We ran r2SCAN on WMoRh6 [P-6m2] and found that its ε″ (interband, 0.5 eV) is 59, its ε″ (interband, 0.75 eV) is 50, its ε″ (interband, 1 eV) is 43, its ε″ (interband, 1.25 eV) is 38, its ε″ (interband, 1.5 eV) is 48 and its ε″ (interband, 2 eV) is 51. When In3(BF4)F2 [Cmcm] is calculated with r²SCAN+rVV10 (remark: has imaginary modes), the largest imaginary phonon frequency is -46 cm^-1, the highest phonon frequency ω_max is 1129 cm^-1 and the maximum ωLO(Γ) is 1129 cm^-1. We ran vdW-DF-C09 on AsSeCl [#156] (+3% biaxial strain in the (0001) plane) and found that its lowest Γ-point phonon frequency excluding acoustic modes (imaginary reported as negative) is 105.0 cm^-1. When phenakite-type dilithium tetrafluoroberyllate is calculated with PBE, the V/N is 11.3 Å^3/atom. Experiment gives Li2BeF4 (R-3) a volume of 10.82 Å³/atom (diffraction). When BaSi7N10 [#7] is calculated with r2SCAN, the elastic stiffness C46 is -15.6 GPa. We ran r2SCAN on Mo4ThK4O16(101) [#88] (outermost layer O (out of KO), subsurface K (out of KMo), Mo (out of KMo), 2 O, O, O, K (out of KO) and 2 O) and found that its E_surf is 0.34 J/m2. We ran r2SCAN on NiHfGe(100) [#62] (outermost layer Hf, subsurface Ni) and found that its tensile surface stress τ averaged over in-plane directions is -1.9 N/m. We ran r2SCAN on Cu2BeSnSe4 [I-4] (at 300 K) and found that its median mean free path (MFP) of heat-conducting phonons is 110 nm, its thermal-conductivity-weighted median phonon group velocity is 2.2 km s⁻¹ and its median τph (heat carriers) is 41 ps. When TaAu3Te4 [#215] is calculated with r²SCAN+rVV10, the convex hull distance ΔE_hull is 8 meV atom⁻¹, the cohesive energy Ec is 3.92 eV atom⁻¹, the mass density is 8.88 g/cm3 and the formation energy per atom including spin-orbit coupling is -0.191 eV atom⁻¹. When Pt3Ag4 [C2/m] is calculated with r2SCAN, the R at λ = 450 nm is 56 %, the R at λ = 550 nm is 61 %, the R at λ = 633 nm is 63 % and the R at λ = 650 nm is 63 %. When Ag6BaF12 [#166] is calculated with HSE06, the maximum absolute site-projected moment within Ag spheres is 0.47 Bohr magnetons and the maximum absolute site-projected moment within F spheres is 0.13 Bohr magnetons. When Cl (elemental chlorine) [#61] (at 4 GPa) is calculated with r²SCAN+D3(BJ), the orientationally averaged effective hole mass (harmonic average) is 1.645 mₑ. We ran rVV10 on a neutral S vacancy in Zr3SSe5 [P3m1] (36-atom cell, from the pure elements) and found that its formation enthalpy is 4.01 eV. We ran r²SCAN+U on Sr3Fe2HfO9 [P-3m1] and found that its magnetic moment is 0.53 Bohr magnetons per atom. When Na15Sn4 [I-43d] is calculated with r2SCAN, the electronic DOS at the Fermi energy is 0.57 per eV per atom. We ran r2SCAN on beta-dizirconium oxide phosphate(201) (outermost layer O (out of ZrO), subsurface 2 O, OP, Zr (out of ZrO) and O, from the bulk band edges) and found that its surface EA is 3.71 eV. We ran PBEsol on Hg5Cu4Mn [#123] and found that its V/N is 16.1 Å^3/atom. We ran r2SCAN on BaLaRuIn2 [P4/mmm] and found that its magnitude of CQ(Ru) is 134 MHz, its highest nuclear quadrupole resonance frequency of ruthenium is 40.2 MHz, its main component Vzz of the EFG tensor at In is -27.0 ×10²¹ V/m², its asymmetry parameter η of the In EFG tensor is 0.73, its magnitude of CQ(In) is 504 MHz and its highest nuclear quadrupole resonance frequency of indium is 80.2 MHz. We ran r2SCAN on Mo5W4Nb [#123] and found that its first-neighbor distance r(W–Mo) is 2.73 angstrom and its first-neighbor distance r(Nb–Mo) is 2.78 angstrom. When TlHgRbTe [#216] is calculated with r²SCAN+rVV10, the convex hull distance ΔE_hull is 51 meV atom⁻¹, the cohesive energy Ec is 2.15 eV atom⁻¹, the mass density is 7.42 g/cm3 and the formation energy per atom including spin-orbit coupling is -0.506 eV atom⁻¹. When amorphous In44Ga30Zr26 oxide is calculated with r²SCAN+rVV10 (remark: a learned potential made the glass), the Cahill-Pohl minimum thermal conductivity at room temperature is 0.97 W/(m K), the Cahill-Pohl lower limit to the thermal conductivity at high T is 1.1 W/(m K), the longitudinal sound velocity vl is 5.39 km s⁻¹ and the transverse speed of sound is 2.72 km s⁻¹. When mobile holes (h⁺) in SnBa2SbAs [#11] is calculated with r²SCAN + spin-orbit coupling (remark: The undoped crystal's own electrons and holes change the coefficient by 10 μV/K or more up to 10¹⁹ per cm³ at 300 K, up to 10²⁰ at 600 K and up to 10²⁰ at 900 K, and the second set's often at heavier doping and lower temperature too. Those values, of which some even have their sign reversed, hang on the gap, and on giving electrons and holes the same relaxation time. r2SCAN usually makes a gap too narrow. HSE06 gives these bands a gap of 0.28 eV), the 300 K Seebeck coefficient when doped to 1e+18 carriers per cubic centimeter is -45 μV/K, the 300 K Seebeck coefficient when doped to 1e+19 carriers per cubic centimeter is 222 μV/K, the 300 K Seebeck coefficient when doped to 1e+20 carriers per cubic centimeter is 101 μV/K and the 300 K Seebeck coefficient when doped to 1e+21 carriers per cubic centimeter is 16 μV/K. We ran r2SCAN on SnMgF4 [#15] and found that its n(Sn 5s) per atom summed over filled states is 1.9, its tin 5s band centre (filled states only, valence band top at zero) is -3.32 eV, its n(Sn 5p) per atom summed over filled states is 0.7, its tin 5p band centre (filled states only, valence band top at zero) is -4.79 eV, its n(F 2p) per atom summed over filled states is 5.7 and its fluorine 2p band centre (filled states only, valence band top at zero) is -4.09 eV. When Ac3SbS6 [#36] is calculated with r²SCAN+rVV10, the average Bader volume of Ac is 24.9 Å3, the average Bader volume of Sb is 25.3 Å3 and the average Bader volume of S is 32.5 Å3.